Computed values

compound, space group, method, result, observed
YSc5Ni6, Cmmm, DFT-r2SCAN, energy above the hull (EAH) 25 meV per atom; cohesive energy (E_coh) 4.77 eV/atom; density of states at the Fermi level 0.65 per eV per atom; unenhanced Sommerfeld coefficient γ 18.5 mJ/(mol K²); density ρ 5.70 g/cc, -
YAg6Zn6, "Immm, no. 71", DFT-r2SCAN, energy above the hull (EAH) 4 meV per atom; cohesive energy (E_coh) 2.49 eV/atom; density of states at the Fermi level 0.35 per eV per atom; unenhanced Sommerfeld coefficient γ 10.8 mJ/(mol K²); density ρ 8.70 g/cc, -
HfZr2TaN4, "P2/m, no. 10", DFT-r2SCAN, energy above the hull (EAH) 115 meV per atom; cohesive energy (E_coh) 7.30 eV/atom; density of states at the Fermi level 0.34 per eV per atom; unenhanced Sommerfeld coefficient γ 6.48 mJ/(mol K²); density ρ 10.76 g/cc; formation energy per atom including spin-orbit coupling -1.693 eV/atom, -
Mg2Pd5ZnB2, "P4/mbm, no. 127", DFT-r2SCAN, energy above the hull (EAH) 78 meV per atom; cohesive energy (E_coh) 4.24 eV/atom; density of states at the Fermi level 0.42 per eV per atom; unenhanced Sommerfeld coefficient γ 10.0 mJ/(mol K²); density ρ 8.27 g/cc, -
Rb2Mg3SnAs4, "Cm, no. 8", r²SCAN+rVV10, energy above the hull (EAH) 0.0 meV per atom; cohesive energy (E_coh) 2.97 eV/atom; density of states at the Fermi level 0.012 per eV per atom; unenhanced Sommerfeld coefficient γ 0.3 mJ/(mol K²); density ρ 3.90 g/cc; formation energy per atom including spin-orbit coupling -0.688 eV/atom, -
Zr2Rh2In, "P4/mbm, no. 127", DFT-r2SCAN, energy above the hull (EAH) 7 meV per atom; cohesive energy (E_coh) 5.72 eV/atom; density of states at the Fermi level 0.59 per eV per atom; unenhanced Sommerfeld coefficient γ 6.95 mJ/(mol K²); density ρ 8.95 g/cc, -
Li2CdPb, Fm-3m, DFT-r2SCAN, energy above the hull (EAH) 11 meV per atom; cohesive energy (E_coh) 2.06 eV/atom; density of states at the Fermi level 0.30 per eV per atom; unenhanced Sommerfeld coefficient γ 2.88 mJ/(mol K²); density ρ 7.05 g/cc; formation energy per atom including spin-orbit coupling -0.322 eV/atom, -
TaNb2Sb, "Ama2, no. 40", DFT-r2SCAN, energy above the hull (EAH) 1 meV per atom; cohesive energy (E_coh) 6.14 eV/atom; density of states at the Fermi level 0.31 per eV per atom; unenhanced Sommerfeld coefficient γ 2.96 mJ/(mol K²); density ρ 11.04 g/cc; formation energy per atom including spin-orbit coupling -0.296 eV/atom, -
Y2AgAu4Ga3, P-4m2, DFT-r2SCAN, energy above the hull (EAH) 70 meV per atom; cohesive energy (E_coh) 3.90 eV/atom; density of states at the Fermi level 0.48 per eV per atom; unenhanced Sommerfeld coefficient γ 11.4 mJ/(mol K²); density ρ 10.66 g/cc; formation energy per atom including spin-orbit coupling -0.591 eV/atom, -
La4Ni3Cu, "Pmm2, no. 25", DFT-r2SCAN, energy above the hull (EAH) 9 meV per atom; cohesive energy (E_coh) 4.43 eV/atom; density of states at the Fermi level 0.90 per eV per atom; unenhanced Sommerfeld coefficient γ 16.88 mJ/(mol K²); density ρ 7.08 g/cc, -
Ca2Cu6P5, "I4/mmm, no. 139", DFT-r2SCAN, energy above the hull (EAH) 1 meV per atom; cohesive energy (E_coh) 3.97 eV/atom; density of states at the Fermi level 0.17 per eV per atom; unenhanced Sommerfeld coefficient γ 5.2 mJ/(mol K²); density ρ 5.26 g/cc, "Sommerfeld coefficient = 5.64 mJ/(mol K²) (from 1.8 to 10 K, from the heat capacity, on a polycrystal)"
SrCaY2, "P4mm, no. 99", DFT-r2SCAN, energy above the hull (EAH) 104 meV per atom; cohesive energy (E_coh) 2.93 eV/atom; density of states at the Fermi level 0.82 per eV per atom; unenhanced Sommerfeld coefficient γ 7.72 mJ/(mol K²); density ρ 3.13 g/cc, -
ZrTe5, "Cmcm, no. 63", r²SCAN+rVV10, energy above the hull (EAH) 0.0 meV per atom; cohesive energy (E_coh) 3.66 eV/atom; density of states at the Fermi level 0.03 per eV per atom; unenhanced Sommerfeld coefficient γ 0.36 mJ/(mol K²); density ρ 5.95 g/cc; formation energy per atom including spin-orbit coupling -0.568 eV/atom, density = 6.102 g/cm³ (X-ray lattice constants)
Mg4PdAg, "F-43m, no. 216", DFT-r2SCAN, energy above the hull (EAH) 0.0 meV per atom; cohesive energy (E_coh) 2.65 eV/atom; density of states at the Fermi level 0.42 per eV per atom; unenhanced Sommerfeld coefficient γ 6.00 mJ/(mol K²); density ρ 4.54 g/cc, -
TiRhPdAl, "I-4m2, no. 119", DFT-r2SCAN, energy above the hull (EAH) 27 meV per atom; cohesive energy (E_coh) 5.35 eV/atom; density of states at the Fermi level 0.30 per eV per atom; unenhanced Sommerfeld coefficient γ 2.84 mJ/(mol K²); density ρ 8.18 g/cc, -
NaAmTiO4, "P2_1/m, no. 11", DFT-r2SCAN, energy above the hull (EAH) 40 meV per atom; cohesive energy (E_coh) 5.79 eV/atom; density of states at the Fermi level 0.14 per eV per atom; unenhanced Sommerfeld coefficient γ 2.31 mJ/(mol K²); density ρ 6.99 g/cc; formation energy per atom including spin-orbit coupling -3.039 eV/atom, -